Computed values

Task: estimate the r2SCAN result for Al3 Ca3 Pt1 Si2 [P-62m].
Answer: atomic volume 19.9 Å³ per atom

Task: estimate the MACE-MPA-0 (machine-learned potential) result for C2 Hf1 Nb1 Ta1 [Imm2] (+1% (001) biaxial strain).
Answer: atomic volume 13.9 Å³ per atom

Task: estimate the r2SCAN result for Na3SbO4 (sodium orthoantimonate) [P2/c].
Answer: atomic volume 12.1 Å³ per atom
In experiments on it, the volume is 12.21 Å³/atom (diffraction).

Q: What does HISS give for Al2 In3 P2 Sb3 [R3m]?
A: The atomic volume is 28.3 Å³ per atom.